crystal, symmetry, system, functional, remark, result, measured
Co₂PtSc₅, I4/mcm, -, r2SCAN, -, avg. spin mag. moment per Co integration sphere 0.68 Bohr magnetons, -
AuO₆P₂, C2/c, -, r2SCAN, -, net spin moment 0.00 μB per atom, -
FeNb₁₄Pt, P4/mmm, -, r2SCAN, -, Nb 4d orbital occupancy per atom 4.2; centroid of the occupied Nb 4d PDOS (EF = 0) -1.82 eV; Fe 3d orbital occupancy per atom 6.7; centroid of the occupied Fe 3d PDOS (EF = 0) -2.25 eV; Pt 5d orbital occupancy per atom 8.7; centroid of the occupied Pt 5d PDOS (EF = 0) -4.26 eV, -
Pd₃Te₂(110) deposited on SrUO₄(011̄2), -, -, r2SCAN+rVV10 with HSE06 band edges, this method failed a lab check: a barrier's change between two metals on one substrate, Schottky barrier height for electrons 0.63 eV; Schottky barrier height for holes 2.74 eV, -
Se₂Sn, C222₁, -, DD-r2SCANH, -, computed direct band gap 2.160 eV, Se2Sn (P-3m1): smallest direct gap 1.62 eV (optical measurement)
CdCl₆MgSr, P3̄1c, -, r2SCAN+rVV10, -, V/N 25.9 A^3/atom, -
C₂₂H₈F₈I₄, P1̄, -, r2SCAN+rVV10, -, C 2p orbital occupancy per atom 2.6; normalized first moment of the occupied C 2p projected density of states about the VBM -5.23 eV; H 1s orbital occupancy per atom 0.7; normalized first moment of the occupied H 1s projected density of states about the VBM -5.69 eV; I 5p orbital occupancy per atom 4.8; normalized first moment of the occupied I 5p projected density of states about the VBM -1.93 eV, -
Fe₃Nb₂Ru, P6₃/mmc, -, r2SCAN, -, "ε″ (interband, 0.5 eV) 145; ε″ (interband, 0.75 eV) 78; ε″ (interband, 1 eV) 63; ε″ (interband, 1.25 eV) 51; ε″ (interband, 1.5 eV) 40; ε″ (interband, 2 eV) 31", -
Ag₅O₄Si, Pnnm, (110) surface, r2SCAN, -, γ_surf 0.58 J/m2, -
MgNi₂Sn₂Ti, R3m, -, r2SCAN, -, magnitude of the Ti quadrupole coupling constant 4.13 MHz; max. NQR freq. (Ti) 0.886 MHz, -
La₂O₁₂W₃, C2/c, -, Boltzmann equation in r2SCAN, -, "proportion of κL due to wave-like phonon tunnelling at 300 K (Boltzmann equation, r2SCAN) 21.41 %; mean relative phonon linewidth at 300 K (r2SCAN) 2.9 %", -
CaGaO₅Te, C2/c, -, HSE06, -, computed band gap with SOC 0.00 eV, -